DFT results

1. MgZnO₂ (P-4m2, no. 115): DFT (PBE) calculated Eg^dir 2.002 eV; vs measured: MgZnO2 (alloy, P63mc): band gap 4.5 eV (film)
2. titanium orthosilicate (TiSiO₄) (I-4m2, no. 119), +2.4% [110] uniaxial strain: hybrid DFT (HSE06) calculated Eg^dir 3.846 eV
3. tetragonal strontium carbide, -2% [110] uniaxial strain: DFT (r2SCAN) calculated Eg^dir 2.689 eV
4. Ga₂TeSe (P3m1, no. 156), free-standing 2D crystal, 3 monolayers: HSE06@PBE calculated Eg^dir 1.396 eV; vs measured: GaTe0.5Se0.5 (alloy, monoclinic, C2/m): band gap 1.8 eV (nanostructure, photoluminescence)
5. cadmium bromide (CdBr₂), free-standing 2D crystal, 180°-twisted bilayer, Br-on-Br stacking: HSEsol calculated Eg^dir 4.280 eV
6. In₂TeSe (R3m, no. 160), free-standing 2D crystal, 2 monolayers: PBE+D4 calculated Eg^dir 0.894 eV
7. wurtzite zinc oxide, (0001)-plane biaxial strain: +1%: DFT (LDA) calculated Eg^dir 0.807 eV; vs measured: unstrained ZnO (P63mc): band gap 3.3 eV (298 K)
8. B3N2P (I-4m2): HSE06@PBE calculated Eg^dir 2.546 eV
9. GaB₇N₈ (Imm2, no. 44): GFN1-xTB (tight binding) calculated Eg^dir 1.388 eV
10. GaBPSb (P3m1): GW (G0W0 from PBEsol) calculated Eg^dir 1.501 eV
11. Sn₂GeSi (P-4m2, no. 115), (001)-plane biaxial strain: +1.2%: B3PW91 calculated Eg^dir 0.158 eV
12. Cd₂SeTe (P2, no. 3): DFT (PBEsol) (remark: doubtful: the gap is so narrow that the bands may be crossed or inverted) calculated Eg^dir 0.230 eV
13. GeSiO₄ (F-43m, no. 216): HSE06@PBE calculated Eg^dir 5.948 eV
14. corundum-type gallium oxide, P = 6 GPa: HSE06@PBE calculated Eg^dir 4.926 eV; vs measured: Ga2O3 (corundum, R-3c) at ambient pressure: smallest direct gap 5.32 eV
15. SnGe2O6 (C2), +2% biaxial strain in the (010) plane, other dimensions held: PBE0@PBE calculated Eg^dir 5.181 eV
16. antifluorite rubidium selenide (Fm-3m, no. 225), (001)-plane biaxial strain: +1.2%: HSE06@PBE calculated Eg^dir 2.898 eV